According to r²SCAN, a Zr dopant on a Sr site (Zr_Sr) in SrCuCrAs2 (space group I-4m2) (site fraction 1/5) has a density of states within about 0.4 eV of the Fermi level of 0.356 states/eV per atom, a spin polarisation near the Fermi level of 82.48 %, a net spin moment of the cell of 17 μB and a largest spin moment on one atom of 3.500 μB.
At the r2SCAN+D3(BJ)-ATM level, HfZr2TaSe8 (space group C2/m) shows a density of states within about 0.4 eV of the Fermi level of 0.292 states/eV per atom.
According to GGA-PBEsol, a neutral Ba vacancy defect (v_Ba) in BaInO3 (space group Pm-3m) (supercell size: 35 atoms) has a density of states within about 0.4 eV of the Fermi level of 1.030 states/eV per atom.
According to GGA-PBEsol, a Ga dopant on a Ge site (Ga_Ge) (site 1 of 3) in ordered Ge1.5Si1.5C2 (space group Imm2) (site fraction 1/15) (remark: doubtful: it relaxed to a cell whose proportions differ from the given one's by over 8%) has a density of states within about 0.4 eV of the Fermi level of 0.127 states/eV per atom.
At the SCAN+rVV10 level, LaZrGe (space group P4/nmm) shows a density of states within about 0.4 eV of the Fermi level of 1.146 states/eV per atom.
According to SOGGA11, In substituting for Sn in SnTe3 (space group P4/mmm) (1 in 8) has a density of states within about 0.4 eV of the Fermi level of 0.518 states/eV per atom.
According to vdW-DF, MnFe2Pd2Ni7 (space group Pmm2) has a density of states within about 0.4 eV of the Fermi level of 0.804 states/eV per atom, a spin polarisation near the Fermi level of -44.90 % and a largest spin moment on one atom of 3.445 μB.
At the GGA-PBEsol level, a Pt dopant on a Rh site (Pt_Rh) (next to 11 Nb and 3 Rh) in Nb13Rh3 (space group Amm2) (site fraction 1/6) shows a density of states within about 0.4 eV of the Fermi level of 0.831 states/eV per atom.
At the r²SCAN level, an Al dopant on a Sn site (Al_Sn) (site 1 of 3) in Ba2AgIn3Sn4 (space group C222) (site fraction 1/12) shows a density of states within about 0.4 eV of the Fermi level of 0.299 states/eV per atom.
According to OFR2, a Ga dopant on a Si site (Ga_Si) (site 2 of 5) in SnSi5 (space group Cmc2_1) (site fraction 1/30) has a density of states within about 0.4 eV of the Fermi level of 0.080 states/eV per atom.
At the GGA-PBEsol level, a Cu dopant on a Ni site (Cu_Ni) (next to 6 Ni, 3 Pd and 3 Pt) in PtPd2Ni4 (space group R3m) (25% Cu-doped) shows a density of states within about 0.4 eV of the Fermi level of 1.262 states/eV per atom, a spin polarisation near the Fermi level of -55.72 %, a net spin moment of the cell of 2.81 μB and a largest spin moment on one atom of 0.808 μB.
At the GGA-PBEsol level, Ir2Zn2Ga (space group P4/mbm) shows a density of states within about 0.4 eV of the Fermi level of 0.290 states/eV per atom.
According to r2SCAN+D3(BJ)-ATM, As3Se4 (space group C2/m) has a density of states within about 0.4 eV of the Fermi level of 0.177 states/eV per atom.
At the BEEF-vdW level, a neutral Nb-on-Ta antisite defect (Nb_Ta) in TaNbRu4Co2 (space group P4/mmm) (supercell size: 32 atoms) shows a density of states within about 0.4 eV of the Fermi level of 1.090 states/eV per atom.
At the r2SCAN+SOC level, a neutral Zn-on-V antisite in VZn3Ga3 (space group R-3m) (28-atom cell) shows a density of states within about 0.4 eV of the Fermi level of 0.290 states/eV per atom.
According to rev-vdW-DF2, Bi4S3 (space group R-3m) has a density of states within about 0.4 eV of the Fermi level of 0.174 states/eV per atom.
According to HISS, Ga substituting for Ge (8-fold site) in Y4Ni2SnGe4 (space group P-1) (1 in 12) has a density of states within about 0.4 eV of the Fermi level of 0.251 states/eV per atom.
According to LDA, VNiP (space group P-62m) has a density of states within about 0.4 eV of the Fermi level of 0.941 states/eV per atom.
According to WC, ordered Hf0.5Zr0.5Pd2 (space group Cmmm) has a density of states within about 0.4 eV of the Fermi level of 0.544 states/eV per atom.
According to HSE, MgHf4N5 (space group I4/m) has a density of states within about 0.4 eV of the Fermi level of 0.171 states/eV per atom.
According to HLE17, a Sn dopant on an Ir site (Sn_Ir) in A15 V3Ir (site fraction 1/8) has a density of states within about 0.4 eV of the Fermi level of 1.064 states/eV per atom.
According to r²SCAN, a Cr dopant on a Nb site (Cr_Nb) (site 1 of 3) in Nb3MoAl2C2 (space group P3m1) (site fraction 1/12) has a density of states within about 0.4 eV of the Fermi level of 0.419 states/eV per atom.
According to HSE, a Pb dopant on a Pt site (Pb_Pt) in PtCu3 (space group Pm-3m) (site fraction 1/8) has a density of states within about 0.4 eV of the Fermi level of 0.190 states/eV per atom.
At the SCAN level, CuNi2Si (space group I4/mcm) (in the PtNi2Si lattice) shows a density of states within about 0.4 eV of the Fermi level of 0.547 states/eV per atom.
At the BEEF-vdW level, Zn2SiGeP4 (space group Pc) (superlattice with 2/2 periodicity) shows a density of states within about 0.4 eV of the Fermi level of 0.135 states/eV per atom.
At the r²SCAN level, L10-ordered MnGa (uniaxial strain ∥ [110]: +3%) (remark: not the ground state) shows a density of states within about 0.4 eV of the Fermi level of 0.721 states/eV per atom and a largest spin moment on one atom of 2.845 μB.
According to MS-B86bl, Fe2AlB2 (space group Cmmm) (magnetic configuration: parallel) has a density of states within about 0.4 eV of the Fermi level of 0.252 states/eV per atom, a spin polarisation near the Fermi level of 9.86 % and a largest spin moment on one atom of 1.492 μB. Measurements on Fe2AlB2 (Cmmm) find an ordered moment of 1.22 μB (for Fe, 5 K, SQUID saturation magnetization per Fe atom).
According to HSE, In substituting for Si in LaCu2GeSi (space group I4mm) (1 in 5) has a density of states within about 0.4 eV of the Fermi level of 0.259 states/eV per atom.
At the GGA-PBEsol level, a Pb dopant on a Si site (Pb_Si) in Mn5Si3-type Zr5Si3 (5.56% Pb-doped) shows a density of states within about 0.4 eV of the Fermi level of 0.527 states/eV per atom.
According to GGA-PBEsol, In4Co4BiSb3 (space group P-43m) has a density of states within about 0.4 eV of the Fermi level of 0.746 states/eV per atom.
According to r²SCAN, CsCl-type MnRh has a density of states within about 0.4 eV of the Fermi level of 0.803 states/eV per atom, a spin polarisation near the Fermi level of 62.63 % and a largest spin moment on one atom of 3.768 μB. Experimentally, MnRh (tetragonal CuAu (L1_0) type, P4/mmm) has an ordered moment of 2.3 μB (for Mn, 77 K, neutron diffraction).
According to LAK, ordered LaSn0.25Ge0.75 (space group Cm) has a density of states within about 0.4 eV of the Fermi level of 0.684 states/eV per atom.